| Crystal | Symmetry | Case | Method | Remark | Result | observed |
|---|---|---|---|---|---|---|
| Sr₂NiTaO₆ (strontium nickel tantalum oxide) | #87 | - | DFT (r2SCAN) | - | ΔEf -2.8 eV per atom | - |
| InBi | P4/nmm | dilute Mn solute | r2SCAN+rVV10 | it replaces In | solution energy E_sol at solute saturation 0.77 eV; solute relaxation volume -5.8 Å³ per solute atom; μ_solute 4.5 μ_B | - |
| intermetallic TaFeNiIr | #47 | - | DFT (r2SCAN) | - | ΔEf -0.4 eV per atom | - |
| GdNiSi₂ (gadolinium nickel silicide) | #63 | - | DFT (r2SCAN) | metallic, and in good metals electrons carry most of the heat | B/G ratio 1.73; longitudinal speed of sound 5.73 km/s; shear sound velocity 3.27 km/s; mean sound speed 3.64 km/s; θ_Debye 426 K; glass limit of κ_lat 1.1 W/(m·K) | - |
| SrPdAuSi₂ (strontium palladium gold silicide) | #119 | (100) face, film thickness 6.5 Å | HISS | doubtful: it includes the strain energy of another functional's geometry | E_surf 1.0 J/m^2 | - |
| intermetallic Ni₄Rh | #87 | - | DFT (r2SCAN) | - | ΔEf 0.0 eV per atom | - |
| GaAl2BN4 | I-4 | at 3 GPa | hybrid DFT (HSE06) | - | computed energy band gap 4.4 eV | - |
| melt-quenched amorphous In₂₀Ga₈Se₆S₆₆ (at.%) | - | - | r2SCAN+rVV10 | a learned potential made the glass | constant-volume specific heat (harmonic approximation, 100 K) 0.257 J g⁻¹ K⁻¹; constant-volume specific heat (harmonic approximation, 150 K) 0.331 J g⁻¹ K⁻¹; constant-volume specific heat (harmonic approximation, 200 K) 0.373 J g⁻¹ K⁻¹; constant-volume specific heat (harmonic approximation, 250 K) 0.399 J g⁻¹ K⁻¹; constant-volume specific heat (harmonic approximation, 300 K) 0.415 J g⁻¹ K⁻¹; constant-volume specific heat (harmonic approximation, 400 K) 0.432 J g⁻¹ K⁻¹ | - |
| BaSr₂CaS₄ (barium strontium calcium sulfide) | #10 | - | r2SCAN and r2SCAN+rVV10 | - | highest polar LO phonon frequency 303 1/cm | - |
| Rb₂SiP₂ | #72 | - | DFT (r2SCAN) | - | direction-averaged hole mass mh (harmonic mean) 0.884 m_0 | - |
| EuCuAs (europium copper arsenide) | #109 | - | DFT (PBEsol) | - | computed energy band gap 0.0 eV | EuCuAs (hexagonal BeZrSi-type, P63/mmc): band gap 0 eV (metallic, no gap) |
| MgInAlTe₄ (magnesium indium aluminum telluride) | #82 | hydrogen interstitial, at the allowed chemical potentials that minimize its formation energy | r2SCAN+rVV10 with HSE06 band edges | - | defect formation energy ΔHD,q (q = +1, EF = EV) 0.62 eV; defect formation energy ΔHD,q (q = -1, EF = EV) 2.94 eV | - |
| CaPd₄Ge₂ (calcium palladium germanide) | #136 | silver on the palladium site, 1 out of 16 | MS0 | - | density of electronic states g(E) within roughly 0.4 eV on either side of the Fermi level 0.443 states/eV per atom | - |
| KCsLiVTe₄ | #82 | - | r2SCAN+SOC | - | direction-averaged hole mass mh (harmonic mean) 3.115 m_0 | - |
| MgNiGe₂O₆ | #15 | - | r2SCAN+U | - | TN 13 K; magnetic transition temperature from mean-field theory (MFT) 21 K; Curie-Weiss temperature θCW 2.3 K; magnon band width 8.1 meV; maximum magnon velocity 1.9 km/s; lowest magnon propagation speed 1.0 km/s | - |
| KSc₃O₅ (potassium scandium oxide) | #62 | (100) face | DFT (r2SCAN) | - | surface ionization potential 5.0 eV | - |
| MgZn₃S₂Se₂ | #42 | - | PET-OMat-S (machine-learned potential) | without LO-TO splitting | top zone-centre optical mode 324 1/cm | - |
| hexagonal Mn3Ge | P63/mmc | - | PBEsol+DMFT at 600 K with a fixed double counting | - | magnetic-ion contribution to the states at the poorer edge of the DMFT gap (0 if there is no gap or a wide band sets it) 0.00 %; mean long-time local moment on manganese in dynamical mean-field theory 2.85 μ_B | - |
| intermetallic V₃In | #65 | - | HSE12s | - | lowest q = 0 optical phonon frequency ν_opt (minus sign if imaginary) 69.92 1/cm | - |
| LaVS₄ (lanthanum vanadium sulfide) | #2 | - | r2SCAN+rVV10 | - | computed smallest direct band-gap energy Eg,dir 0.43 eV | - |
| Hf₂TiSnS₄Se₄ | #12 | - | r2SCAN+rVV10 | - | density of electronic states g(E) within roughly 0.4 eV on either side of the Fermi level 0.132 states/eV per atom | - |
| WCo3 | I4/mmm | - | DFT (r2SCAN) | - | unscreened Drude plasma frequency ħω_p 4.53 eV; minimum unscreened ħω_p over polarizations 4.36 eV; first (lowest) plasmon energy 17.60 eV; solar absorptance of an opaque sample 38 %; T_vis of a 10 nm film 12 %; width of the energy range where the principal components of Re ε differ in sign 0.00 eV | - |
| intermetallic Mo₅IrAl₂ | #115 | - | DFT (PBEsol) | - | density of electronic states g(E) within roughly 0.2 eV on either side of the Fermi level 0.627 states/eV per atom; Hill shear modulus 114.7 GPa; VRH Young's modulus 297.8 GPa; C11 432.3 GPa; C12 156.2 GPa; C13 139.4 GPa | - |
| SbB3O6 | C2 | gap: HSE06 | the Bethe-Salpeter equation (on r2SCAN's bands) | - | BSE binding energy of the lowest singlet exciton 1.017 eV; splitting between the lowest singlet and the lowest bright exciton 0.000 meV; splitting between the lowest singlet and the first non-dark singlet 0.000 meV; first bright exciton's total oscillator strength 2.74 per nm³; f_osc (first bright exciton, optimal polarization) 8.2 per nm³; energy of the lowest singlet exciton relative to the lowest triplet 1223.7 meV | - |
| Ca3Cu3(AsO4)4 | C2 | - | DFT (r2SCAN) | - | computed electronic band gap Eg in the nonpolar reference state 0.94 eV | - |
| NiC₄O₄·4H₂O | #15 | - | r2SCAN+U+rVV10 shifted to the HSE06 gap | - | long-wavelength refractive index 1.75; high-frequency dielectric constant 3.05; refractive index at a wavelength of 589 nm 1.80; birefringence in the long-wavelength limit 0.366; double refraction for 589 nm light 0.431; Abbe's number 16 | - |
| rock-salt InAs | Fm-3m | - | DFT (r2SCAN) | - | density of electronic states g(E) within roughly 0.2 eV on either side of the Fermi level 0.543 states/eV per atom; average electron speed at the Fermi level 8.011 10⁵ m/s | - |
| Ca₂FeTeO₆ | #2 | - | r2SCAN+U | - | TN 40 K; magnetic transition temperature from mean-field theory (MFT) 52 K; Curie-Weiss temperature θCW -46 K; magnon band width 7.1 meV; maximum magnon velocity 4.1 km/s; lowest magnon propagation speed 2.6 km/s | - |
| Ta₃Nb₅AlGaGe₂ | #1 | - | AM05 | - | density of electronic states g(E) within roughly 0.4 eV on either side of the Fermi level 0.669 states/eV per atom; Ta₈AlGaGe₂–Nb₈AlGaGe₂ mixing energy (P422 endmembers as reference) -0.652 meV per atom | - |
| ordered Ta₀.₅Nb₀.₅Mn | #123 | - | DFT (r2SCAN) | - | 5d-projected electron count per Ta site in the occupied bands 4.0; normalized first moment of the occupied Ta 5d projected density of states about EF -2.79 eV; 4d-projected electron count per Nb site in the occupied bands 4.3; normalized first moment of the occupied Nb 4d projected density of states about EF -2.83 eV; 3d-projected electron count per Mn site in the occupied bands 5.9; normalized first moment of the occupied Mn 3d projected density of states about EF -1.91 eV | - |
| ZrP₂S₆ | #84 | T = 600 K | DFT (r2SCAN) | - | phonon thermal conductivity 1.0 W/(m·K); κ_lat without phonon-isotope scattering 1.0 W/(m·K); lattice thermal conductivity at a grain size of 100 nm 0.82 W/(m·K); thermal diffusivity α (lattice only) 0.63 mm²/s; constant-volume heat capacity 1.61 MJ/(m³ K); mode-heat-capacity-weighted average anharmonic linewidth as a percentage of frequency 5.3 | - |
| Al₂GeO₄ | #40 | T = 600 K | DFT (r2SCAN) | - | third-order force as a percentage of the second-order force for classical thermal displacements 21; percent of heat-carrying phonon scattering due to four-phonon processes 20; percentage of κ_lat carried by phonon coherences 9 | - |